Simulation summary

monoclinic Mg4WTe3O16 (space group C2) / BEEF-vdW / calculated band gap 2.65 eV
trigonal NaLi2LaP2 (space group P-3m1) / r2SCAN (remark: without LO-TO splitting) / highest zone-center phonon 394 cm-1
LiMg2Ni (space group Fm-3m), (210) surface, no spin / r2SCAN / surface energy 1.07 J/m2
Ni3Sn (space group Pmmn) / r2SCAN / elastic constant (C44) 74.3 GPa / elastic constant (C55) 45.3 GPa / elastic constant (C66) 72.3 GPa
orthorhombic Y2Ni3B6 (space group Cmmm) / r2SCAN / density 6.03 g/cm³ / energy above competing phases 8 meV/atom / cohesive energy 6.00 eV/atom / states at Fermi level 0.32 per eV per atom
orthorhombic CaYZn2Ga4 (space group Amm2), same cell size and shape as CaYAu2Ga4 / AM05 / density of states within about 0.2 eV of the Fermi level 0.354 states/eV per atom
orthorhombic La2HfO5 (space group Cmcm) / r²SCAN+rVV10 (remark: doubtful: it includes the strain energy of another functional's geometry) / formation energy -3.72 eV/atom
sillimanite (Al2SiO5) (space group Pnma), electrons / r²SCAN+SOC / Seebeck coefficient at 900 K (doping 1e+18 per cm³) -528 μV/K / Seebeck coefficient at 900 K (doping 1e+19 per cm³) -332 μV/K / Seebeck coefficient at 900 K (doping 1e+20 per cm³) -151 μV/K
rhombohedral Na2SrGeCl6 (space group R3) / r2SCAN / lowest optical phonon at the zone centre (negative if imaginary) 72.42 cm⁻¹ / mean electronic relative permittivity 3.010 / long-wavelength refractive index (mean over directions) 1.735 / birefringence (extraordinary less ordinary index) -0.003
orthorhombic MgTi5Ir6 (space group Immm) / r2SCAN / reflectance (450 nm) 55 % / reflectance (550 nm) 54 % / reflectance (633 nm) 54 % / reflectance (650 nm) 54 %
glassy Hf0.49La0.21Zr0.17Al0.13O1.67N0.11 / r²SCAN+rVV10 (remark: a learned potential made the glass) / harmonic heat capacity (100 K) 0.137 J/(g K) / harmonic heat capacity (150 K) 0.204 J/(g K) / harmonic heat capacity (200 K) 0.256 J/(g K) / harmonic heat capacity (250 K) 0.294 J/(g K) / harmonic heat capacity (300 K) 0.322 J/(g K) / harmonic heat capacity (400 K) 0.358 J/(g K)
monoclinic Zr2TiNi3PdAs4 (space group Pm) / r2SCAN / electrons per atom (filled shells, Zr 4d) 3.2 / band centre from the Fermi level (filled shells, Zr 4d) -3.03 eV / electrons per atom (filled shells, Ti 3d) 2.9 / band centre from the Fermi level (filled shells, Ti 3d) -2.29 eV / electrons per atom (filled shells, Ni 3d) 8.9 / band centre from the Fermi level (filled shells, Ni 3d) -2.24 eV
rhombohedral MnNi6Pt12 (space group R-3) / r2SCAN / sizes of spin moments (with spin-orbit coupling, Mn) 3.93 μB / sizes of spin moments (with spin-orbit coupling, Ni) 0.98 μB / sizes of spin moments (with spin-orbit coupling, Pt) 0.29 μB / net spin moment (with spin-orbit coupling) 12.80 μB per formula unit
monoclinic Cr(SO4)F (space group C2/c) / r²SCAN+U / vibrational free energy (50 K) 92 meV/atom / vibrational free energy (100 K) 91 meV/atom / vibrational free energy (200 K) 84 meV/atom / vibrational free energy (298 K) 71 meV/atom / vibrational free energy (1000 K) -147 meV/atom
film of SrNb4O6 (001) on BaHfN2 (001) / r²SCAN+rVV10 / shortest distance across 2.20 Å / interface dipole 2.24 eV
orthorhombic Rb4OBrCl (space group Cmcm) / r²SCAN+rVV10 / electrons per atom (filled shells, Cl 3p) 5.8 / band centre from the valence band top (filled shells, Cl 3p) -4.37 eV
monoclinic K3LiHf2S6 (space group C2/m) / r2SCAN / field gradient Vzz (Li) 0.021 ×10²¹ V/m² / field gradient's asymmetry (Li) 0.61 / quadrupole coupling size (Li) 0.020 MHz / highest NQR line (Li) 0.011 MHz / field gradient Vzz (Hf) 1.45 ×10²¹ V/m² / field gradient's asymmetry (Hf) 0.17
skippenite (Bi2Se2Te) (space group R-3m) / optB86b-vdW / lowest optical phonon at the zone centre (negative if imaginary) 43.18 cm⁻¹
triclinic C10H8N2S (space group P-1), P = 4.5 GPa / r²SCAN+D3(BJ)-ATM / volume 8.4 Å³/atom [experiment: C10H8N2S (P-1) at ambient pressure: volume 10.49 Å³/atom (120 K, diffraction)]
trigonal lutetium oxysulphide (space group P-3m1), for T = 600 K / r2SCAN / cubic forces at classical thermal displacements percent of harmonic 20 / four phonon percent of heat carrying phonons scattering 9 / tunnelling percent of conductivity 3
tetragonal BaPt2Zn2 (space group I4/mmm), sheared by +1.12% between the [100] and [001] axes / HSE06 / calculated band gap 0.00 eV
Fe2O5 (space group C2/m), on the lattice of Ru2O5 / r2SCAN / lowest optical phonon at the zone centre (negative if imaginary) -104.1 cm⁻¹
tetragonal Mo5Pt4 (space group I4/mmm), neutral Mo vacancy (next to 6 Mo and 6 Pt), 27-atom supercell, Mo-rich conditions / HSE06 (remark: doubtful: it includes the strain energy of another functional's geometry) / formation energy 2.35 eV
monoclinic Cs4TeSeS4 (space group Cm) / PET-OMat-S (machine-learned potential) / elastic Debye temperature 119.3 K